{"formula": "Ca2SnGeSe4", "sg": "P2/m", "xc": "MACE-MPA-0 (machine-learned potential)", "V/N [Å³/atom]": 27}
{"formula": "delta′-Ti2N", "case": "+2% biaxial strain in the (001) plane", "xc": "DFT-r2SCAN", "V/N [Å³/atom]": 13, "lab value": "unstrained Ti2N (I41/amd): volume 12.58 Å³/atom (diffraction)"}
{"formula": "YAc3P2N6", "sg": "P-3m1, trigonal", "xc": "DFT-r2SCAN", "V/N [Å³/atom]": 17}
{"formula": "Ti2Fe2RhPdAl2", "sg": "P-4m2", "xc": "PET-OMat-S (machine-learned potential)", "V/N [Å³/atom]": 13}
{"formula": "Bi3SnO7", "sg": "C2221, orthorhombic", "xc": "DFT-r2SCAN", "V/N [Å³/atom]": 15}
{"formula": "CsNa4Cu3Cl12", "sg": "Im-3, cubic", "xc": "r2SCAN+rVV10", "V/N [Å³/atom]": 24}
{"formula": "LaHgO2Cl", "sg": "P21/m, monoclinic", "xc": "DFT-r2SCAN", "V/N [Å³/atom]": 20}
{"formula": "RaCoCl4", "sg": "I41/amd", "xc": "r2SCAN+U+rVV10", "V/N [Å³/atom]": 33}
{"formula": "MgMnGeO4", "sg": "Pnma, orthorhombic", "xc": "r2SCAN+U", "V/N [Å³/atom]": 12}
{"formula": "Ti4VIn3", "sg": "I4/mmm, tetragonal", "case": "+1% uniaxial strain along [100]", "xc": "DFT-PBEsol", "V/N [Å³/atom]": 17}
{"formula": "Mg4Ta6O19", "sg": "I23", "xc": "r2SCAN+rVV10", "V/N [Å³/atom]": 12}
{"formula": "La4Bi3Se", "sg": "P2/c, monoclinic", "xc": "r2SCAN+rVV10", "V/N [Å³/atom]": 34}
{"formula": "CrMoPt8", "sg": "P4/m", "xc": "BEEF-vdW", "remark": "doubtful: the cell isn't fully relaxed", "V/N [Å³/atom]": 15}
{"formula": "Nb5C4N", "sg": "R-3m, rhombohedral", "case": "at 5 GPa", "xc": "MACE-MPA-0 (machine-learned potential)", "V/N [Å³/atom]": 11}
{"formula": "CdCr2VO6", "sg": "R3", "case": "R3 order with 38% unlike pairs", "xc": "PET-OMat-S (machine-learned potential)", "V/N [Å³/atom]": 11}
{"formula": "InGa4P2As3", "sg": "R3m, rhombohedral", "case": "at 3 GPa", "xc": "DFT-PBEsol", "V/N [Å³/atom]": 22}